At the r2SCAN meta-GGA level, HfIr (space group P4/mmm) (on the lattice of NbIr) shows a bulk modulus of 306 GPa.

According to r2SCAN meta-GGA, Zr2Al3Si2 (space group C2/m) has a bulk modulus of 127 GPa.

At the r2SCAN meta-GGA level, LT-GeTbTi shows a bulk modulus of 91 GPa.

At the PET-MAD-S 1.6 (machine-learned potential) level, Hf₄Se₃Te (space group P1) shows a bulk modulus of 119 GPa.

At the SevenNet-l3i5 (machine-learned potential) level, CdGeRb₂ (space group Cmcm) shows a bulk modulus of 13 GPa.

According to r2SCAN+rVV10, BiCuSnTe₃ (space group P2₁/m) has a bulk modulus of 30 GPa.

According to r2SCAN meta-GGA, B₂Fe₂Tm (space group I4/mmm) has a bulk modulus of 186 GPa.

At the r2SCAN+U level, Ni₃O₆Te (space group R3) shows a bulk modulus of 182 GPa.

According to r2SCAN+U, Li₆Mn₁₅O₃₂ (space group C2/m) has a bulk modulus of 120 GPa.

According to r2SCAN meta-GGA, L12 FeNi₃ has a bulk modulus of 210 GPa.

According to r2SCAN meta-GGA, InSY₂ (space group P6₃/mmc) has a bulk modulus of 72 GPa.

At the DFT (PBEsol) level, BrF₆Rb (space group R3̄m) shows a bulk modulus of 13 GPa.

According to r2SCAN meta-GGA, β-Ga₂Se₃ has a bulk modulus of 35 GPa. Measurements on Ga2Se3 (Cc) find a bulk modulus of 51 GPa (powder, high-pressure X-ray diffraction).

According to PET-OMat-S (machine-learned potential), Ta2Co3Ru (space group R-3m) has a bulk modulus of 239 GPa.

According to r2SCAN+U, Fe3Si2O8 (space group P21/c) has a bulk modulus of 131 GPa.

According to r2SCAN meta-GGA, Ba₂NSbZn (space group P4/mmm) has a bulk modulus of 43 GPa.

At the r2SCAN meta-GGA level, As₃Sc₈SiTe₄ (space group R3̄m) shows a bulk modulus of 77 GPa.

According to r2SCAN meta-GGA, Ag₂FO₃V (space group P2₁/c) has a bulk modulus of 77 GPa.

According to r2SCAN+rVV10, LaTe₄Tl (space group P4/nbm) has a bulk modulus of 34 GPa.

At the r2SCAN meta-GGA level, BaPd2Ga (space group Pmmn) shows a bulk modulus of 56 GPa.

According to r2SCAN+rVV10, PbMo4Re2Se8 (space group P-1) has a bulk modulus of 75 GPa.

At the r2SCAN meta-GGA level, RhSc₃Zn₂ (space group Cmmm) shows a bulk modulus of 99 GPa.

At the r2SCAN+U level, B₂FeMnO₆ (space group P1̄) shows a bulk modulus of 177 GPa.

According to r2SCAN meta-GGA, GePdTi (space group P6̄2m) has a bulk modulus of 163 GPa.

According to BEEF-vdW, NiCu2Al4 (space group Cmmm) (on the lattice of IrCu2Al4) has a bulk modulus of 95 GPa.

According to r2SCAN+rVV10, Cl₃Hf₂K₆Te₆Ti (space group P3̄1m) has a bulk modulus of 32 GPa.

According to r2SCAN meta-GGA, B3 OZn has a bulk modulus of 150 GPa. In experiments on OZn (wurtzite, P63mc), the bulk modulus is 139.4 GPa.

According to r2SCAN meta-GGA, Sr2IrPtSn4 (space group Amm2) has a bulk modulus of 65 GPa.

At the r2SCAN meta-GGA level, Pt₅W (space group P4/mmm) (keeping the CrPt₅ lattice) shows a bulk modulus of 311 GPa.

According to r2SCAN meta-GGA, BaO₃Si (space group P2₁2₁2₁) has a bulk modulus of 61 GPa.

According to SOGGA, InPt₂Sc (space group P4/mmm) has a bulk modulus of 166 GPa.

At the r2SCAN meta-GGA level, HfZn₄Zr (space group F4̄3m) shows a bulk modulus of 118 GPa.